Calculations on Fr2EuAgBr6 (Fm-3m) with r²SCAN+rVV10 yield a mean Bader charge (Fr) of 0.87 e, a mean Bader charge (Ag) of 0.62 e, a mean Bader charge (Eu) of 1.78 e and a mean Bader charge (Br) of -0.69 e. Calculations on a Cl dopant on a Te site (Cl<sub>Te</sub>) (site 1 of 5) in trigonal Hf<sub>3</sub>ZrSe<sub>3</sub>Te<sub>5</sub> (P3m1, #156) (1/20 substitution) with r²SCAN+D3(BJ) yield a density of states within about 0.4 eV of the Fermi level of 0.242 states/eV per atom. Calculations on monoclinic CdS<sub>6</sub>I<sub>2</sub> (C2/m, #12) with HSE06 yield a calculated band gap of 2.8 eV. With HSE06, we obtain for trigonal BaCaTc<sub>2</sub>O<sub>8</sub> (P-3m1, #164) a sizes of the largest moments within atomic spheres (Tc) of 0.42 μB. With r²SCAN, we obtain for 193Ir Mössbauer spectroscopy of rhombohedral Mg<sub>2</sub>Ir<sub>3</sub>Ga<sub>2</sub> (R-3m, #166) a mean isomer shift against Ir metal of -0.31 mm/s. With r²SCAN, we obtain for tetragonal VWMo (I4mm, #107) a width of hyperbolic range of 0.00 eV and a mean interband ε2 from 800 to 2500 nm of 39. Calculations on Al on Ga's site next to a vacancy of N in wurtzite GaN (P63mc) with r²SCAN yield a metastable transition level above valence band (+3/+2) of 0.00 eV and a metastable transition level above valence band (+2/+1) of -0.09 eV. With r²SCAN, we obtain for tetragonal La<sub>2</sub>Pd<sub>3</sub>Ga<sub>4</sub>Ge (P-4m2, #115) a permittivity at 633 nm (ε1) of -6.2 and a permittivity at 633 nm (ε2) of 17. Calculations on monoclinic Y<sub>2</sub>Ni<sub>6</sub>Ga (C2/m, #12) with r²SCAN yield a states at the Fermi level per eV per atom of its element (Y 4d) of 0.33, a states at the Fermi level per eV per atom of its element (Ni 3d) of 0.49, a states at the Fermi level per eV per atom of its element (Ga 4s) of 0.047 and a states at the Fermi level per eV per atom of its element (Ga 4p) of 0.28. With HSE06+SOC, we obtain for GaAs/In0.125Al0.875P0.875Sb0.125 on GaAs(001) an electron barrier from the first layer into the second of -0.103 eV, a hole barrier from the first layer into the second of 0.536 eV, a calculated first layer's gap of 1.304 eV and a calculated second layer's gap of 1.737 eV. With r²SCAN, we obtain for monoclinic Ag<sub>2</sub>MgF<sub>8</sub> (P2<sub>1</sub>/c, #14) an electron mass (at 29° from [101]) of 0.88 m_e and an electron mass (at 10° from [10−1]) of 2.5 m_e. With r²SCAN, we obtain for rhombohedral Sc<sub>2</sub>NiIr<sub>3</sub> (R-3m, #166) a states at the Fermi level of 0.74 per eV per atom. With LDA, we obtain for cubic Sr<sub>5</sub>Mg<sub>3</sub>Ge<sub>4</sub> (P-43m, #215) (remark: doubtful: it includes the strain energy of another functional's geometry) an energy of mixing from Mg2Ge and Sr2Ge in the Fm-3m structure of 11.40 meV/atom. Calculations on monoclinic NH<sub>4</sub>NbO(C<sub>2</sub>O<sub>4</sub>)<sub>2</sub>·4H<sub>2</sub>O (P2<sub>1</sub>/m, #11) with r²SCAN+rVV10 yield a mean electron mass of 14.00 electron masses. Calculations on monoclinic RbKAgSb (P2<sub>1</sub>/m, #11) with r²SCAN+rVV10 yield a field gradient Vzz (Rb) of -2.93 ×10²¹ V/m², a field gradient's asymmetry (Rb) of 0.08, a quadrupole coupling size (Rb) of 9.45 MHz, a highest NQR line (Rb) of 4.73 MHz, a field gradient Vzz (K) of 0.79 ×10²¹ V/m² and a field gradient's asymmetry (K) of 0.72. With HSE06+SOC, we obtain for n-type carriers in tetragonal CsKNa<sub>2</sub>Li<sub>12</sub>Si<sub>4</sub>O<sub>16</sub> (I4/m, #87) a Seebeck coefficient at 600 K (doping 1e+18 per cm³) of -502 μV/K, a Seebeck coefficient at 600 K (doping 1e+19 per cm³) of -306 μV/K and a Seebeck coefficient at 600 K (doping 1e+20 per cm³) of -130 μV/K. With HSE06, we obtain for cubic Zn<sub>4</sub>B<sub>6</sub>O<sub>13</sub> (I-43m, #217) a calculated band gap of 5.5 eV. Measurements on Zn4B6O13 (I-43m) find a band gap of 5.71 eV (UV cutoff edge in transmission). Calculations on rhombohedral YScSe<sub>3</sub> (R3, #146) (at T = 600 K) with r²SCAN+rVV10 yield a frequency below which heat is carried in 100 nm grains (50%) of 47 cm-1 and a frequency below which heat is carried in 100 nm grains (90%) of 124 cm-1. Calculations on cubic BaCuAl (P2<sub>1</sub>3, #198) with r²SCAN yield an electrons per atom (filled shells, Ba 5p) of 6.0, a band centre from the Fermi level (filled shells, Ba 5p) of -13.88 eV, an electrons per atom (filled shells, Cu 3d) of 9.8, a band centre from the Fermi level (filled shells, Cu 3d) of -3.21 eV, an electrons per atom (filled shells, Al 3p) of 2.9 and a band centre from the Fermi level (filled shells, Al 3p) of -1.67 eV. With r²SCAN, we obtain for the (114) face of tetragonal AuBe<sub>8</sub>Ge<sub>7</sub>As<sub>16</sub> (I-4, #82) a surface energy of 0.9 J/m². Calculations on BaZnIn2Sn (I4mm) with r²SCAN yield an electrons per atom (filled shells, In 5p) of 2.4, a band centre from the Fermi level (filled shells, In 5p) of -3.06 eV, an electrons per atom (filled shells, Sn 5s) of 1.5, a band centre from the Fermi level (filled shells, Sn 5s) of -7.53 eV, an electrons per atom (filled shells, Sn 5p) of 3.2 and a band centre from the Fermi level (filled shells, Sn 5p) of -2.69 eV. Calculations on tetragonal PdCrSnO<sub>6</sub> (P4<sub>2</sub>nm, #102) (at T = 600 K) with r²SCAN yield a frequency below which heat is carried in 100 nm grains (50%) of 106 cm-1 and a frequency below which heat is carried in 100 nm grains (90%) of 241 cm-1. Calculations on tetragonal SrPd<sub>2</sub>B<sub>2</sub>C (I4/mmm, #139) with r²SCAN yield a field gradient Vzz (Sr) of 3.88 ×10²¹ V/m², a field gradient's asymmetry (Sr) of 0.00, a quadrupole coupling size (Sr) of 28.6 MHz, a highest NQR line (Sr) of 4.77 MHz, a field gradient Vzz (Pd) of 12.3 ×10²¹ V/m² and a field gradient's asymmetry (Pd) of 0.00. With HSE06, we obtain for monoclinic Rb<sub>3</sub>LaNp<sub>2</sub>Te<sub>6</sub> (C2/m, #12) a calculated band gap of 1.6 eV.